Computed values

Task: estimate the r2SCAN meta-GGA result for BeC2N2 (space group P-43m) (remark: without LO-TO splitting).
Answer: highest-frequency Γ mode without LO–TO splitting 2310 cm⁻¹

Task: estimate the r²SCAN+rVV10 result for TaK3S4 (space group P-43m).
Answer: crystallographic density Dx 1.54 g/cm^3 and cohesive energy per atom 4.26 eV atom⁻¹

Q: What does r2SCAN meta-GGA give for niobium incorporated on the titanium sublattice in Mo7Ti (space group Cmmm) (1 of 4 replaced)?
A: The lattice parameter a is 6.311 Å, the unit-cell edge length b is 8.915 Å, the lattice parameter c is 4.468 Å, the mean distance between the dopant and its 8 nearest neighbours is 2.740 Å and the change in cell volume per atom is 0.443 %.

Q: What does r2SCAN meta-GGA give for Rb2SbClF4 (space group Cmcm)?
A: The total magnetic moment per atom is 0.00 μB/atom.

Q: What does r2SCAN meta-GGA give for NiLiO2 (space group P21/c)?
A: The E_f is -1.55 eV atom⁻¹.
Measurements on NiLiO2 (R-3m) find a formation enthalpy of -593.2 kJ/mol (powder, 298 K, high-temperature oxide melt drop solution calorimetry).

Task: estimate the DFT-LDA result for W (space group Im-3m).
Answer: average Fermi velocity 8.312 10⁵ m/s

Task: estimate the r2SCAN meta-GGA result for L12 SnPd3 (space group Pm-3m).
Answer: solar absorptivity of a planar surface 34 %, negative of the ratio of the real to the imaginary part of the permittivity at 633 nm 0.37, reflectance at 633 nm 70 % and light transmittance τv of a layer of thickness 10 nm under daylight illumination 16 %

Q: What does DFT (PBEsol) give for CuIr2W (space group P4/mmm) (with the lattice vectors of WIr2Al)?
A: The density of states N(E) averaged over approximately EF ± 0.2 eV is 0.753 states/eV per atom, the average Fermi velocity is 5.478 10⁵ m/s, the intraband plasma frequency ωp (isotropic average) is 7.165 eV, the Drude plasma frequency for light polarized in the basal plane is 7.595 eV, the free-carrier plasma energy in the c direction is 6.218 eV and the direction-averaged ρλ is 6.173 10⁻¹⁶ Ω m².